Calculated properties

Task: estimate the r2SCAN+U+rVV10 result for CsTlV$_{2}$Br$_{8}$ (No. 148).
Answer: electron mass (in the ab plane) 11 m_e and electron mass (along c) 11 m_e

Q: What does r2SCAN meta-GGA give for double perovskite Sr$_{2}$CaUO$_{6}$?
A: The mean Bader charge (Sr) is 1.62 e, the mean Bader charge (Ca) is 1.58 e, the mean Bader charge (U) is 2.92 e and the mean Bader charge (O) is -1.29 e.

Q: What does r2SCAN+rVV10 give for MoTe$_{2}$ (molybdenum(IV) telluride) (No. 166)?
A: The formation energy is -0.30 eV per atom.
In experiments on MoTe2 (P21/m), the formation enthalpy is -84 kJ/mol (powder, 298.15 K, quoted from O'Hare and Hope).

Task: estimate the r2SCAN meta-GGA result for FePd2 (I4/mmm).
Answer: volume 14.2 Å³ per atom

Q: What does r2SCAN with HSE06 band edges give for a nitrogen dopant on a tellurium site in pyrite-type ruthenium ditelluride (defect formation energy minimized over growth conditions) (remark: further charges may be stable)?
A: The formation energy with Fermi level in mid gap is 3.56 eV.

Task: estimate the r2SCAN+rVV10 result for RbLaSiSe$_{4}$ (No. 11).
Answer: nearest neighbours (Si–Se) 2.24 Å, nearest neighbours (La–Se) 3.02 Å and nearest neighbours (Rb–Se) 3.44 Å

Task: estimate the r2SCAN meta-GGA result for LiPr$_{2}$IrO$_{6}$ (No. 14).
Answer: Curie Weiss temperature without 4f moments 18 K

Q: What does r2SCAN meta-GGA give for Ca$_{2}$NiRh$_{4}$B$_{4}$ (No. 69)?
A: The interband ε2 (0.5 eV) is 25, the interband ε2 (0.75 eV) is 28, the interband ε2 (1 eV) is 25, the interband ε2 (1.25 eV) is 25, the interband ε2 (1.5 eV) is 30 and the interband ε2 (2 eV) is 21.

Task: estimate the r2SCAN meta-GGA result for NaSrCmWO$_{6}$ (No. 216).
Answer: volume 12.9 Å³ per atom

Q: What does r2SCAN meta-GGA give for Ti2CP (P63/mmc)?
A: The field gradient Vzz (P) is -2.88 ×10²¹ V/m² and the field gradient's asymmetry (P) is 0.00.

Q: What does r2SCAN+rVV10 give for a-Ge–Te–Se (15 at.% Ge, 18 at.% Te and 67 at.% Se) (remark: a learned potential made the glass)?
A: The harmonic heat capacity (100 K) is 0.207 J/(g K), the harmonic heat capacity (150 K) is 0.243 J/(g K), the harmonic heat capacity (200 K) is 0.260 J/(g K), the harmonic heat capacity (250 K) is 0.269 J/(g K), the harmonic heat capacity (300 K) is 0.274 J/(g K) and the harmonic heat capacity (400 K) is 0.280 J/(g K).

Q: What does r2SCAN + spin-orbit coupling give for holes in HgO (P3221)?
A: The Seebeck coefficient at 300 K (doping 1e+18 per cm³) is 678 μV/K, the Seebeck coefficient at 300 K (doping 1e+19 per cm³) is 480 μV/K, the Seebeck coefficient at 300 K (doping 1e+20 per cm³) is 287 μV/K and the Seebeck coefficient at 300 K (doping 1e+21 per cm³) is 126 μV/K.

Task: estimate the SevenNet-l3i5+D3(BJ) (machine-learned potential) result for alpha-krypton(II) fluoride (P = 2 GPa).
Answer: lowest optical phonon at the zone centre (negative if imaginary) 129.6 cm⁻¹

Task: estimate the r2SCAN+rVV10 result for C14H14CdN4O4 (Iba2).
Answer: electron density of states mass 8.1 m_e, effective density of conduction states at 300 K 5.8e+20 per cm³, distance to the next conduction band 0.00 eV, hole mass 3.5 m_e, hole density of states mass 6.9 m_e and effective density of valence states at 300 K 4.5e+20 per cm³

Task: estimate the r2SCAN+rVV10 result for a-Ge–As–Se (5 at.% Ge, 36 at.% As and 59 at.% Se) (remark: a learned potential made the glass).
Answer: harmonic heat capacity (500 K) 0.317 J/(g K) and harmonic heat capacity (600 K) 0.319 J/(g K)

Q: What does r2SCAN meta-GGA give for BaCF (No. 12)?
A: The elastic constant (C11) is 80.9 GPa, the elastic constant (C12) is 35.0 GPa, the elastic constant (C13) is 40.9 GPa, the elastic constant (C22) is 74.9 GPa, the elastic constant (C23) is 28.9 GPa and the elastic constant (C33) is 73.0 GPa.

Q: What does r2SCAN meta-GGA give for Sc$_{2}$In$_{2}$N (No. 166) (remark: metallic, and in good metals electrons carry most of the heat)?
A: The electronic thermal conductivity by Wiedemann Franz at 300 K is 33 W/(m K), the bulk over shear modulus is 2.28, the longitudinal sound speed is 4.97 km/s, the transverse sound speed is 2.62 km/s, the mean sound speed is 2.93 km/s, the Debye temperature is 327 K and the minimum lattice thermal conductivity is 0.80 W/(m K).

Q: What does G0W0@HSE06 give for TlAsS$_{2}$ (No. 14) (lattice parameters and atomic positions from r2SCAN+rVV10)?
A: The calculated band gap is 2.65 eV.
In experiments on it, the band gap is 2.25 eV (lorandite, single crystal, polarized optical spectroscopy).

Task: estimate the r2SCAN+U result for MgMn$_{2}$Fe$_{2}$(PO$_{4}$)$_{4}$ (No. 1).
Answer: energy above hull 43 meV/atom and density 3.55 g/cm³

Task: estimate the PET-MAD-S 1.6+D3(BJ) (machine-learned potential) result for a sheet of W4MoS6Te4 (Cm) (1 layer).
Answer: cleavage energy 0.43 J/m²

Q: What does r2SCAN+U give for K$_{4}$NaNp$_{3}$O$_{8}$ (No. 166)?
A: The formation energy is -2.64 eV per atom.

Task: estimate the r2SCAN meta-GGA result for LaScAl4 (F-43m) (1 + 1 superlattice).
Answer: bulk modulus 78 GPa

Q: What does r2SCAN with HSE06 band edges give for Cl on O's site in α-PbO2-type GeO2 (Pbcn) (in the growth that favours it most) (remark: further charges may be stable)?
A: The formation energy with Fermi level at valence band top (charge 0) is 4.81 eV.

Q: What does HSE06 hybrid DFT give for PbMg$_{6}$O$_{8}$ (No. 225)?
A: The calculated band gap is 3.83 eV.